Within r²SCAN, intermetallic Sc4Ru2Cu in R-3m, rhombohedral is found to have a G of 33.0 GPa, an elastic modulus of 89.8 GPa, a Poisson's ratio (μ) of 0.36, a mass per unit volume of 5.75 g cm⁻³, a hydrostatic bulk modulus of 108 GPa and a universal anisotropic index of 0.75.
Within r²SCAN, Sc8ZrN6 (scandium zirconium nitride) in R-3, rhombohedral is found to have a G of 78 GPa and an elastic modulus of 197 GPa.
Sr7Si21N32 in Pm, monoclinic was studied in r²SCAN, where its G equals 100 GPa and its elastic modulus equals 251 GPa.
intermetallic NbMoMn4 in F-43m, cubic was studied in r²SCAN, where its G equals 82.4 GPa, its elastic modulus equals 200 GPa, its Poisson's ratio (μ) equals 0.21, its mass per unit volume equals 7.94 g cm⁻³, its hydrostatic bulk modulus equals 117 GPa and its universal anisotropic index equals 0.00.
W2AlGeSi2 in P4mm was studied in r²SCAN, where its G equals 153 GPa and its elastic modulus equals 367 GPa.
Within r²SCAN, strontianite (strontium carbonate) in Pnma, orthorhombic is found to have a G of 33 GPa and an elastic modulus of 85 GPa. In the lab, it shows a shear modulus of 32 GPa (strontianite (aragonite type), single crystal, 298 K, from single-crystal stiffnesses, Brillouin spectroscopy).
alpha-manganese(II) orthogermanate was studied in r2SCAN+U, where its G equals 46.8 GPa, its elastic modulus equals 124 GPa, its Poisson's ratio (μ) equals 0.33, its mass per unit volume equals 4.78 g cm⁻³, its hydrostatic bulk modulus equals 118 GPa and its universal anisotropic index equals 0.32. When it is measured, the density is 4.82 g/cm³ (α, olivine type, X-ray density) and the bulk modulus is 123 GPa (olivine, powder, 300 K, high-pressure synchrotron x-ray diffraction).
Within r2SCAN+rVV10, Ag7TlSe (silver thallium selenide) in I4/mmm, tetragonal is found to have a G of 19 GPa and an elastic modulus of 51 GPa.